MnBr2 (P-3m1): theory against experiment

Heat capacity at 300 K
- expt.: 75.3 J/(mol K) (heat capacity, C6, 298.15 K)
- calculated, r²SCAN+U+rVV10, quasi-harmonic to first order, at constant pressure, with the electrons' part, if any: 73.8 J/(K mol MnBr2)

Cohesive energy
- expt.: 3.09 eV per atom (heats of formation)
- expt.: 209.4 kcal/mol, or 3.027 eV per atom
- calculated, r2SCAN: 3.2 eV/atom
- calculated, RPA, on the r²SCAN+U+rVV10 structure: 2.91 eV/atom
- calculated, r²SCAN+rVV10: 3.36 eV/atom

Bulk modulus
- expt.: 18.7 GPa
- calculated, r²SCAN+U+rVV10: 22 GPa

Curie-Weiss temperature
- expt.: -2 K
- calculated, r²SCAN+U+rVV10 fit to orders: 6 K
- calculated, r²SCAN+U+rVV10: 5.5 K

Density
- expt.: 4.385 g/cm³ (298 K, specific gravity 25/4 C)
- expt.: 4.38 g/cm³ (given as specific gravity)
- expt.: 4.4 g/cm³
- expt.: 4.39 g/cm³ (hexagonal)
- calculated, r²SCAN+U: 4.17 g/cm³
- calculated, r²SCAN+U+rVV10: 4.42 g/cm³
- calculated, r2SCAN: 4.23 g/cm³
- calculated, r²SCAN+rVV10: 4.49 g/cm³

Formation energy
- expt.: -92 kcal/mol, or -1.33 eV/atom (formation enthalpy, 298 K, from Mn(s) and liquid Br2, evaluated from literature data)
- expt.: -385.8 kJ/mol, or -1.333 eV/atom (formation enthalpy, C6, 298.15 K)
- expt.: -379 kJ/mol, or -1.31 eV/atom (formation enthalpy, trigonal, 298 K)
- expt.: -91 kcal/mol, or -1.32 eV/atom (formation enthalpy, 298 K)
- calculated, r2SCAN: -1.24 eV/atom
- calculated, optB86b-vdW: -0.787 eV/atom
- calculated, rev-vdW-DF2: -0.778 eV/atom
- calculated, PBEsol: -0.68 eV/atom
- calculated, PBE0: -1.345 eV/atom
- calculated, BEEF-vdW, with its ensemble's spread: -0.943 eV/atom
- calculated, LDA: -0.517 eV/atom
- calculated, HSE06: -1.333 eV/atom
- calculated, vdW-DF3-opt2: -0.762 eV/atom
- calculated, r²SCAN+U: -1.272 eV/atom
- calculated, MS2: -0.967 eV/atom
- calculated, PBE: -0.792 eV/atom
- calculated, RPBE: -0.871 eV/atom
- calculated, SCAN: -1.151 eV/atom

Lattice constant c
- expt.: 6.272 Å (CdI2 type)
- expt.: 6.26 Å
- expt.: 6.271 Å (CdI2 type)
- expt.: 6.27 Å
- calculated, LDA: 6.051 Å
- calculated, vdW-DF2: 6.374 Å
- calculated, r2SCAN: 6.522 Å
- calculated, PBEsol: 6.509 Å
- calculated, BEEF-vdW: 6.617 Å
- calculated, PBE0: 7.188 Å
- calculated, PBE+U: 7.244 Å
- calculated, HSE06: 7.186 Å
- calculated, r²SCAN0: 6.529 Å
- calculated, SCAN: 6.425 Å
- calculated, r²SCAN+U+rVV10: 6.243 Å
- calculated, MS2: 6.667 Å
- calculated, vdW-DF-cx: 6.269 Å
- calculated, PBE: 7.239 Å

Lattice constant a
- expt.: 3.868 Å (CdI2 type)
- expt.: 3.89 Å
- expt.: 3.873 Å
- calculated, SCAN: 3.849 Å
- calculated, r2SCAN: 3.863 Å
- calculated, r²SCAN+rVV10: 3.831 Å
- calculated, vdW-DF3-opt2: 3.817 Å
- calculated, MS2: 3.843 Å
- calculated, PBEsol: 3.783 Å
- calculated, PBE0: 3.887 Å
- calculated, HSE06: 3.888 Å
- calculated, PBE: 3.875 Å
- calculated, rev-vdW-DF2: 3.829 Å
- calculated, LDA: 3.718 Å
- calculated, HSEsol: 3.835 Å
- calculated, RPBE: 3.958 Å
- calculated, r²SCAN0: 3.885 Å